film of Fm-3m ZrO2(110) (distorted by relaxation) on P-6m2 WC(11-20)
functional: r²SCAN+rVV10
remark: an idealized interface; this method failed its lab check
inverse interfacial capacitance density in the optical limit: -0.6 m²/F
interface contribution to EOT (frozen ions): -0.2 Å

AlN [Fm-3m], -1.6% uniaxial strain along [111]
functional: PBE0
calculated minimum direct band gap: 8.065 eV
experiment: AlN (F-43m): smallest direct gap = 5.93 eV (film, spectroscopic ellipsometry)

platinum [I4/mmm]
functional: DFT-r2SCAN
Fermi-level density of states: 0.98 per eV per atom

KCu2VSe4 [Ama2]
functional: DFT-r2SCAN
remark: without LO-TO splitting
ω_max(Γ): 379 cm⁻¹

Zr3SnC2 [P63/mmc]
functional: DFT-r2SCAN
bare conduction-electron plasma energy E_p: 4.35 eV
lowest principal unscreened plasma frequency: 3.73 eV
lowest plasmon frequency: 16.57 eV
solar absorptance α_s (opaque): 47 %
visible light transmittance of a 10 nm film: 27 %
spectral width of the hyperbolic regime: 0.00 eV

La5Ge3 [P63/mcm]
functional: DFT-r2SCAN
atomic volume: 30.7 Å3/atom

CsKIn2F6 [R3], +2.4% biaxial strain in the (10-10) plane
functional: DFT-HSE06
calculated bandgap: 4.15 eV

Ba2ScPt7As3 [I-4m2]
functional: DFT-r2SCAN
formation energy: -0.95 eV/atom

Ti3Co2Cu3 [P-62m]
functional: DFT-r2SCAN
density of electronic states g(E) within roughly 0.2 eV on either side of the Fermi level: 0.564 states/eV per atom

Sr2CuO2Br [R-3m], substitutional Li impurity at the Sr site (LiSr)
functional: r²SCAN with HSE06 band edges
unpaired-spin count for q = 0: 1
unpaired-spin count for q = -1: 0.00

CaW2O6 [Pmn21]
functional: DFT-r2SCAN
atomic volume: 12.6 Å3/atom

Ti2CuAl3 [R-3m]
functional: DFT-r2SCAN
average Bader volume of Ti: 12.8 Å^3
average Bader volume of Cu: 22.0 Å^3
average Bader volume of Al: 14.4 Å^3

CsCaDyCl6 [P312]
functional: r²SCAN+rVV10
shortest Dy–Cl bond length: 2.64 Å
shortest Ca–Cl bond length: 2.72 Å
shortest Cs–Cl bond length: 3.43 Å

Au3ZrTe4 [P-43m]
functional: r²SCAN+rVV10
Au 5d contribution to N(E_F) in states per eV per Au atom: 0.27
Zr 4d contribution to N(E_F) in states per eV per Zr atom: 0.62
Te 5s contribution to N(E_F) in states per eV per Te atom: 0.005
Te 5p contribution to N(E_F) in states per eV per Te atom: 0.57

TlPdTeO6 [P-31c]
functional: DFT-HSE06
calculated bandgap: 0.00 eV

RuIr4Ga5 [P4/mmm]
functional: DFT-r2SCAN
number of electrons in occupied 4d states per Ru atom: 7.5
band center ε_4d − E_F of occupied Ru states: -2.33 eV
number of electrons in occupied 5d states per Ir atom: 8.1
band center ε_5d − E_F of occupied Ir states: -3.54 eV
number of electrons in occupied 4s states per Ga atom: 1.0
band center ε_4s − E_F of occupied Ga states: -8.46 eV

ScAu6Zn5 [Cmmm]
functional: DFT-r2SCAN
ω_p: 5.86 eV
root-mean-square Fermi velocity: 8.40 ×10⁵ m/s
resistivity–mean free path product (ρλ): 12.8 ×10⁻¹⁶ Ω m²
minimum plasma frequency: 5.18 eV
maximum plasma frequency: 6.46 eV
ρ_0λ along the best axis: 10.9 ×10⁻¹⁶ Ω m²

Ca2HfTaAs4 [P2/m]
functional: DFT-r2SCAN
average Bader volume of Ca: 13.5 Å^3
average Bader volume of Hf: 14.2 Å^3
average Bader volume of Ta: 15.4 Å^3
average Bader volume of As: 29.6 Å^3

Ti3W [Immm]
functional: AM05
atomic volume: 16.2 Å3/atom

ScIr2Ga [Fm-3m], +2% biaxial strain in the (110) plane, other dimensions held
functional: SevenNet-l3i5 (machine-learned potential)
elastic strain energy: 15.40 meV atom⁻¹
direction-averaged in-plane stress σ_ip (positive for tension): 7.594 GPa

CsCeMnO3 [Cmcm]
functional: r²SCAN+U
number of electrons in occupied 3d states per Mn atom: 5.2
centre of gravity of the occupied Mn 3d states with respect to the top of the valence band: -4.45 eV
number of electrons in occupied 2p states per O atom: 5.0
centre of gravity of the occupied O 2p states with respect to the top of the valence band: -4.21 eV

Al2GeTe [I-42d]
functional: B3LYP+SOC
calculated minimum direct band gap: 2.100 eV

ScHfAg [Cmcm]
functional: DFT-r2SCAN
average QTAIM charge of Sc: 1.41 e
average QTAIM charge of Hf: -0.12 e
average QTAIM charge of Ag: -1.29 e

NdRuSi3 [I4mm]
functional: SevenNet-0 (machine-learned potential)
atomic volume: 17.8 Å3/atom

Be4Te3Se [P-4m2], (114) surface plane, terminated by Be4Te3Se over Be4Te3Se
functional: DFT-r2SCAN
specific surface energy: 0.43 J/m2

pyrochlore Lu2Mn2O7, at 300 K
functional: r²SCAN+U
median mean free path of heat-carrying phonons: 64 nm
median phonon group velocity (heat-carrying modes): 3.5 km s⁻¹
median lifetime of heat-carrying phonons: 16 ps

potassium sesquioxide [Cc]
functional: DFT-r2SCAN
O 2p contribution to N(E_F) in states per eV per O atom: 0.68

Bi2ZnO5 [Pbca], Pd interstitial (Pd_i)
functional: the study of a defect in DD-RSH-CAM (in r²SCAN's lattice)
DD-RSH-CAM donor ionization energy: 0.33 eV
DD-RSH-CAM depth of the defect's deepest level from the nearer band edge: 0.87 eV

Cs2ScAlC4O12 [P-1]
functional: DFT-HSE06
CBM effective mass: 1.62 m_0

Mg2MnRhAs2 [Ibam]
functional: DFT-r2SCAN
ω_p: 1.70 eV
root-mean-square Fermi velocity: 1.84 ×10⁵ m/s
resistivity–mean free path product (ρλ): 34.0 ×10⁻¹⁶ Ω m²
minimum plasma frequency: 1.53 eV
maximum plasma frequency: 1.84 eV
ρ_0λ along the best axis: 29.8 ×10⁻¹⁶ Ω m²

Ag6AuSn [Pmm2]
functional: DFT-r2SCAN
interband contribution to ε_2 at 0.5 eV: 81
interband contribution to ε_2 at 0.75 eV: 75
interband contribution to ε_2 at 1 eV: 45
interband contribution to ε_2 at 1.25 eV: 36
interband contribution to ε_2 at 1.5 eV: 26
interband contribution to ε_2 at 2 eV: 11

CsAgCdCl4 [P21/m]
functional: DFT-HSE06
calculated minimum direct band gap: 3.87 eV
calculated E_g^SOC: 3.82 eV